According to an estimate of Ce³⁺'s light (PBEsol ΔSCF and a learned potential's force constants), monoclinic Ca3Ba3Li8Si4N12 [P2, #3] has an estimated Stokes shift of Ce³⁺ of 0.28 eV and an estimated width of each of Ce³⁺'s two emission bands at 300 K of 222 meV.
At the an estimate of Ce³⁺'s light (PBEsol ΔSCF and a learned potential's force constants) level, orthorhombic HfLuCaO3N [Pnma, #62] shows an estimated Stokes shift of Ce³⁺ of 0.26 eV and an estimated width of each of Ce³⁺'s two emission bands at 300 K of 210 meV.
According to an estimate of Ce³⁺'s light (r²SCAN+U ΔSCF and a learned potential's force constants), tetragonal AlGa2BaLiN4 [P4_2/m, #84] has an estimated Stokes shift of Ce³⁺ of 0.09 eV and an estimated width of each of Ce³⁺'s two emission bands at 300 K of 126 meV.
At the an estimate of Ce³⁺'s light (PBEsol ΔSCF and a learned potential's force constants) level, tetragonal lanthanum oxide bromide [I4/mmm, #139] shows an estimated Stokes shift of Ce³⁺ of 0.15 eV and an estimated width of each of Ce³⁺'s two emission bands at 300 K of 156 meV.